| crystal | symmetry | system | method | remark | result | measured |
|---|---|---|---|---|---|---|
| AlCr₈Ti₃ | R3m | - | r²SCAN | - | average volume per atom 13 A^3/atom | - |
| PuInMgCl₆ | P-31c | - | r²SCAN+rVV10 shifted to the HSE06 gap | - | direct optical absorption onset E_onset at 1 μm⁻¹ 3.36 eV; calculated absorption onset energy minus bandgap 0.22 eV; direct optical absorption onset E_onset at 10 μm⁻¹ 5.70 eV; direct absorption coefficient at 589 nm 0.00 per μm; ideal solar conversion efficiency of a 0.5 micron thick PV cell without phonon-assisted absorption 1.0 % | - |
| TiWPt2Al4 | Pmm2 | -1% biaxial strain in the (001) plane | r²SCAN | - | average DOS within approximately ±0.2 eV of the Fermi level 0.457 states/eV per atom; energy relative to the unstrained structure 2.910 meV per atom; average in-plane normal stress (+ tensile, − compressive) -3.116 GPa | - |
| Mg3Zn2Ga9 | Immm | - | r²SCAN | - | average volume per atom 18 A^3/atom | - |
| CuLaBaO₄ | I4mm | - | r²SCAN and HSE06 | - | wavenumber of the highest-lying longitudinal polar phonon 618 1/cm | - |
| CaTlLiO₃ | P2₁/m | - | r²SCAN | - | effective mass of electrons 0.37 m0 | - |
| MgHf2Pt2 | P4/mbm | (201) surface, ending in Pt over Hf | r²SCAN | - | surface energy per unit area 1.6 J m⁻² | - |
| rutile IrO₂ | - | - | r²SCAN | - | plasma energy ħω_p 3.9 eV; root mean square electron velocity on the Fermi surface 0.37 ×10⁶ m/s; total density of states at E_F (spin up + spin down) 0.47 per eV per atom; electron-phonon coupling strength 0.17; transport e-ph coupling strength (λ_tr) 0.18; energy below which phonons contribute 50% of the transport coupling constant λ_tr 71 meV | - |
| Li2ReCl6 | Pnnm | - | r²SCAN | - | energy above hull (E_hull) 0.0 meV per atom; cohesive energy (E_coh) 3.47 eV atom⁻¹; mass per unit volume 3.49 g cm⁻³; formation energy with SOC -1.414 eV atom⁻¹ | - |
| double perovskite Ba2MgWO6 | Fm-3m | - | r²SCAN | - | root-mean-square displacement of Ba along one axis at 298 K 0.074 Å; root-mean-square displacement of Mg along one axis at 298 K 0.072 Å; root-mean-square displacement of W along one axis at 298 K 0.053 Å; root-mean-square displacement of O along one axis at 298 K 0.080 Å | - |
| InS | R3m | n-type carriers | r²SCAN + SOC | - | absolute Seebeck coefficient S(T = 900 K) at doping level N = 1e+18 cm⁻³ -431 uV/K; absolute Seebeck coefficient S(T = 900 K) at doping level N = 1e+19 cm⁻³ -241 uV/K; absolute Seebeck coefficient S(T = 900 K) at doping level N = 1e+20 cm⁻³ -113 uV/K | - |
| VLi₄Cl₆F | R3m | - | r²SCAN+U | - | effective mass of conduction electrons within the a–b plane 8.1 m0; electron mass parallel to the c-axis 9.1 m0 | - |
| BaZrO₃ (100) [Pm-3m] with a Mo₅Si₃ (100) [I4/mcm] overlayer | - | - | r²SCAN+rVV10 | - | shortest nearest-neighbour distance across the interface 2.03 Å; potential step due to the interface dipole 1.23 eV | - |
| CdZnTe₂ (112) [P-4m2] [zincblende (110)]/ZrS₃ (001) [P2₁/m] | - | - | r²SCAN+rVV10 with HSE06 band edges | - | valence-band edge of CdZnTe₂ above that of ZrS₃ 1.27 eV; conduction-band edge of CdZnTe₂ above that of ZrS₃ 0.83 eV | - |
| TaGaSrO₅ | C2/c | - | r²SCAN | - | energy above hull (E_hull) 0.0 meV per atom; cohesive energy (E_coh) 6.30 eV atom⁻¹; mass per unit volume 6.36 g cm⁻³; formation energy with SOC -2.946 eV atom⁻¹ | - |
| Pd₄RhV₅ | P4/mmm | - | r²SCAN | - | plasma energy 3.73 eV; RMS Fermi velocity 3.13 ×10⁵ m/s; ρλ 12.1 ×10⁻¹⁶ Ω m²; minimum unscreened plasma frequency 3.12 eV; ω_p,max 4.01 eV; electrical resistivity times electron mean free path (ρ·λ) for transport along the best axis 10.3 ×10⁻¹⁶ Ω m² | - |
| PrFe(CN)₆·4H₂O | Cmcm | - | r²SCAN+rVV10 | 4f levels left out | energy above hull (E_hull) 259 meV per atom; mass per unit volume 2.17 g cm⁻³; net magnetic moment excluding 4f moments 0.00 μB per formula unit | - |
| a-Al₀.₇Ga₀.₃O₁.₂₉N₀.₁₄/4H-SiC heterojunction | - | - | r²SCAN with hybrid band edges | a learned potential made the glass; this method failed a lab check: barrier for electrons | electron tunneling barrier 0.062 eV | - |
| Ti₂Pr₂O₅S₂ | I4/mmm | - | r²SCAN | - | electric field gradient V_zz at Ti 2.42 ×10²¹ V/m²; EFG asymmetry (Ti) 0.00; absolute value of eQV_zz/h at the titanium nucleus 14.5 MHz; highest-frequency Ti NQR line 3.10 MHz | - |
| NbO | P4/nmm | - | r²SCAN | - | average volume per atom 12 A^3/atom | NbO (Pm-3m): volume 12.44 Å³/atom (diffraction) |
| Fe₇Sc₃B₂ | R-3m | - | r²SCAN | - | plasma energy 2.68 eV; RMS Fermi velocity 3.13 ×10⁵ m/s; ρλ 23.7 ×10⁻¹⁶ Ω m²; minimum unscreened plasma frequency 2.29 eV; ω_p,max 3.33 eV; electrical resistivity times electron mean free path (ρ·λ) for transport along the best axis 17.0 ×10⁻¹⁶ Ω m² | - |
| ZrNb3O8 | P-4m2 | - | r²SCAN | - | reflectance difference between polarizations at 633 nm 39 points; avg. imaginary dielectric constant from band-to-band transitions (800–2500 nm) 3.6; volume-normalized absorption cross-section of a small spherical particle in water, averaged over λ = 700–1350 nm 18.8 μm² per μm³; volume-normalized absorption cross-section of a small spherical particle in water, averaged over λ = 400–700 nm 22.7 μm² per μm³ | - |
| GaB₂P₃ | P3m1 | - | PET-MAD-S 1.6 (machine-learned potential) | - | modulus of rigidity (Hill average) 97.13 GPa; Hill Young's modulus E_H 232.0 GPa; elastic constant C11 247.2 GPa; elastic constant C12 50.79 GPa; elastic constant C13 56.62 GPa; elastic constant C33 324.6 GPa | - |
| Ga4SnO7 | Pmn21 | - | r²SCAN | - | mass per unit volume 4.84 g cm⁻³; signed distance to the hull of all other phases (positive above) 95 meV per atom; cohesive energy (E_coh) 4.75 eV atom⁻¹ | - |
| a-Si₁₇.₇Ti₈.₅B₄.₈Ge₃.₁O₆₅.₉ | - | - | r²SCAN | a learned potential made the glass | DC dielectric constant 5.745 | - |
| V₂CSe | P6₃/mmc | - | r²SCAN + SOC | - | μ_orb of V (spins ∥ c) -0.006 Bohr magnetons; μ_orb of Se (spins ∥ c) 0.002 Bohr magnetons; m_orb(V) for M ∥ a -0.007 Bohr magnetons; m_orb(Se) for M ∥ a 0.001 Bohr magnetons | - |
| BiBaSb | P2₁/m | - | r²SCAN | only rough, in a semimetal | ratio of the second-largest to the largest principal plasma energy 0.79 | - |
| CaBiO2I | I4mm | - | HSE | - | calculated bandgap 2.8 eV | - |
| CuTi2SbO6 | P21/c | - | r²SCAN+rVV10 | - | mass per unit volume 5.60 g cm⁻³; signed distance to the hull of all other phases (positive above) 75 meV per atom; cohesive energy (E_coh) 5.81 eV atom⁻¹; electronic density of states at the Fermi level N(E_F) 0.22 per eV per atom | - |
| Hf₂As₃S | P4mm | - | MACE-MPA-0 (machine-learned potential) | - | frequency of the lowest Γ-point optical mode (negative values denote imaginary frequencies) 61.34 1/cm | - |
| Al₂ZnIr₂NiHf₃ | Amm2 | - | r²SCAN | - | average volume per atom 16 A^3/atom | - |
| PdMgY₂O₆ | R-3 | - | r²SCAN | - | electric field gradient V_zz at O 10.1 ×10²¹ V/m²; EFG asymmetry (O) 0.27; absolute value of eQV_zz/h at the oxygen nucleus 6.27 MHz; highest-frequency O NQR line 1.86 MHz | - |